According to HSE06 + SOC, electrons in the conduction band of Al2MgTe3Se (P1) has a peak relaxation-time-normalized power factor at 300 K with S at least 100 μV K⁻¹ in absolute value of 4.4 ×10¹⁰ W/(m K² s) and a peak relaxation-time-normalized power factor at 600 K with S at least 100 μV K⁻¹ in absolute value of 37 ×10¹⁰ W/(m K² s).

According to r²SCAN+U, TaTiFeO6 (P4_2nm) has a Weiss temperature θ_W of -23 K.

According to r²SCAN, Ir2Rh3La2B4 (Fmmm) has an EFG tensor eigenvalue V_zz for La of -20.9 ×10²¹ V/m², an EFG asymmetry (La) of 0.82, a magnitude of the La quadrupole coupling constant of 104 MHz, a highest ν_NQR(La) of 20.7 MHz, an EFG tensor eigenvalue V_zz for B of 0.44 ×10²¹ V/m² and an EFG asymmetry (B) of 0.46.

At the r²SCAN level, M-type TaLuO4 (C2/c) (+0.5% biaxial strain in the (001) plane) shows a cell volume per atom of 12.0 Å3/atom. When unstrained TaLuO4 (P2/c) is measured, the volume is 11.92 Å³/atom (diffraction).

According to r²SCAN shifted to the HSE06 gap, zircon-type ErAsO4 (remark: 4f levels left out) has a photon energy hν at the 1 per micron onset of direct absorption of 6.41 eV, a theoretical absorption edge offset above E_g of 0.35 eV, a photon energy hν at the 10 per micron onset of direct absorption of 7.23 eV, a direct contribution to the absorption coefficient at 589 nm of 0.00 per μm and a η_max of an ideal 0.5 μm thick solar cell (direct transitions only) of 0.0 %.

At the r²SCAN + SOC level, ordered Bi2Te2.5Se0.5 (C2/m) (remark: The undoped crystal's own electrons and holes change the coefficient by 10 μV/K or more up to 10²¹ per cm³ at 300 K, up to 10²¹ at 600 K and up to 10²¹ at 900 K, and the second set's often at heavier doping and lower temperature too. Those values, of which some even have their sign reversed, hang on the overlap, and on giving electrons and holes the same relaxation time. r2SCAN can close a real gap. HSE06 gives these bands no gap) shows a S (undoped, τ ∝ 1/DOS, 300 K) of -67 uV/K, a S (undoped, τ ∝ 1/DOS, 600 K) of -79 uV/K and a S (undoped, τ ∝ 1/DOS, 900 K) of -82 uV/K.

At the r²SCAN level, Zn7Ir3 (C2/m) shows a spectral width of the indefinite-permittivity range of 0.00 eV and a mean ε2 over 800–2500 nm (interband only, no Drude term) of 34.

According to r²SCAN with HSE06 band edges, the LaIr5/AlAs(001) interface (remark: this method failed its lab check) has an electron Schottky barrier of 0.63 eV and a hole Schottky barrier of 1.36 eV.

According to r²SCAN+rVV10 with HSE06 band edges, the W(110) [Im-3m]/Ta3N5(110) [Cmcm] interface (remark: this method failed a lab check: a barrier's change between two metals on one substrate) has an electron Schottky barrier of 0.21 eV and a hole Schottky barrier of 2.02 eV.

According to r²SCAN+D3(BJ)-ATM, Na2SiMoN4 (I-4) has a cell volume per atom of 13.3 Å3/atom.

According to r²SCAN+rVV10, the 1L-h-BN/RhTe2 interface has an unrelaxed W_sep of 0.258 J/m^2, an interlayer distance of 3.613 Å, a contact work function of 5.176 eV and a vacuum level with the sheet relative to that without it of -0.247 eV.

According to r²SCAN, UNa2O4 (Pccn) has a convex hull distance ΔE_hull of 37 meV/atom, a cohesive energy of the solid of 5.49 eV atom⁻¹, a D_calc of 5.55 g cm⁻³ and a ΔE_f with SOC of -2.812 eV atom⁻¹. Experiment gives UNa2O4 (Pccn) a formation enthalpy of -1880 kJ/mol (at 298 K, by solution calorimetry). Experiment gives UNa2O4 (phase not stated) a density of 5.51 g/cm³.

According to r²SCAN, Fe2Ni3Ge (P-3m1) (at 3 GPa) has an electronic DOS in a window of about ±0.4 eV centered on the Fermi energy of 0.678 states/eV per atom, an electron spin polarization in an energy window around E_F of -48.58 % and a highest spin moment of any atom of 2.930 μ_B.

At the r²SCAN level, BiPdBa4 (C2/c) shows a ρλ product along the least favorable axis of 92.5 ×10⁻¹⁶ Ω m² and a spin polarization of the current of 4 %.

According to r²SCAN, V3Ti2C4 (C2/m) has a shear modulus μ of 159 GPa, an elastic modulus of 389 GPa, a lateral contraction ratio ν of 0.22, a D_calc of 5.33 g cm⁻³, an incompressibility K of 235 GPa and a universal elastic anisotropy index of 0.14.

According to r²SCAN, SnGaZr (Cmcm) has an E_form of -0.48 eV atom⁻¹.